Computed values

When rhombohedral KYS2 (space group R-3m) (-1% biaxial strain in the (11-20) plane) is calculated with r2SCAN+D3(BJ)-ATM, the volume is 25.1 Å³ per atom. Experimentally, unstrained KYS2 (R-3m) has a volume of 25.54 Å³/atom (293 K, diffraction).